With r2SCAN, we obtain for monoclinic HgBeZn₂S₂Se₂ (P2, No. 3) an atomic volume of 21.1 Å³ per atom. Calculations on tetragonal NaAlGe (P4/nmm, No. 129) with r2SCAN0 yield an atomic volume of 20.9 Å³ per atom. In the lab, it shows a volume of 21.46 Å³/atom (diffraction). Calculations on tetragonal VGe₂ (I4/mmm, No. 139) with LDA yield an atomic volume of 13.9 Å³ per atom. Calculations on In5P2As2Sb (Cm) with r2SCAN yield an atomic volume of 28.6 Å³ per atom. With HSE06, we obtain for orthorhombic Ca₃Y₂LuRh₆ (Cmmm, No. 65) an atomic volume of 19.7 Å³ per atom. With r2SCAN, we obtain for In3AlSb3As (Pmm2) an atomic volume of 31.8 Å³ per atom. Calculations on monoclinic VRh (P2/m, No. 10) ((001) biaxial strain, ε = +1%) with vdW-DF3-opt2 yield an atomic volume of 13.6 Å³ per atom. When unstrained VRh (P4/mmm) is measured, the volume is 13.58 Å³/atom (diffraction). With r2SCAN, we obtain for orthorhombic Sc₈IrIn₂ (Immm, No. 71) an atomic volume of 22.5 Å³ per atom. With WC, we obtain for wurtzite AlSb an atomic volume of 29.1 Å³ per atom. In experiments on AlSb (F-43m), the volume is 28.86 Å³/atom (diffraction). Calculations on monoclinic Sc₂V₄Ga₃N₃ (C2/c, No. 15) with r2SCAN yield an atomic volume of 12.7 Å³ per atom. Calculations on orthorhombic Hf₅Ru₆Ga (Immm, No. 71) with r2SCAN yield an atomic volume of 16.3 Å³ per atom. With PBEsol, we obtain for Pb2HgSeTe2 (Imm2) an atomic volume of 29.6 Å³ per atom. Calculations on tetragonal ordered Zr₀.₅Ti₀.₅FeIrGa (P4̄m2, No. 115) with r2SCAN yield an atomic volume of 14.0 Å³ per atom. Calculations on monoclinic KNa₂TlBrCl₃ (Pm, No. 6) ((001) biaxial strain, ε = +1.5%) with HSE06 yield an atomic volume of 29.3 Å³ per atom. Calculations on monoclinic PbLu₆Bi₉Te₂₄ (Cm, No. 8) with r2SCAN+rVV10 yield an atomic volume of 34.0 Å³ per atom. With r2SCAN, we obtain for MgScS2 (R-3m) an atomic volume of 17.7 Å³ per atom. Calculations on hexagonal Mg₃PN₃ (P6₃/mmc, No. 194) (at p = 6 GPa) with PBEsol+D3(BJ) yield an atomic volume of 12.0 Å³ per atom. With PBEsol, we obtain for rhombohedral Ni₂Cu₄Al (R3m, No. 160) ((0001) biaxial strain, ε = -2.4%) an atomic volume of 11.1 Å³ per atom. With r2SCAN, we obtain for orthorhombic YMg₂Zn₄ (Immm, No. 71) an atomic volume of 19.0 Å³ per atom. With PET-MAD-S 1.6 (machine-learned potential), we obtain for hexagonal Ti₂CSi (P6₃/mmc, No. 194) ((0001) biaxial strain, ε = +1.5%) an atomic volume of 13.1 Å³ per atom. Calculations on monoclinic Y₄SnSbS₂ (P2/m, No. 10) with PBEsol yield an atomic volume of 24.4 Å³ per atom. With PET-OMAD-S (machine-learned potential), we obtain for orthorhombic ordered Ba₀.₅Ca₀.₅CdBi₂ (Imma, No. 74) an atomic volume of 30.2 Å³ per atom. Calculations on monoclinic ordered Cd₀.₇₅Hg₀.₂₅S₀.₂₅Se₀.₇₅ (Pm, No. 6) with r2SCAN yield an atomic volume of 28.1 Å³ per atom. With PBEsol, we obtain for orthorhombic HfGaAl (Imma, No. 74) an atomic volume of 16.5 Å³ per atom.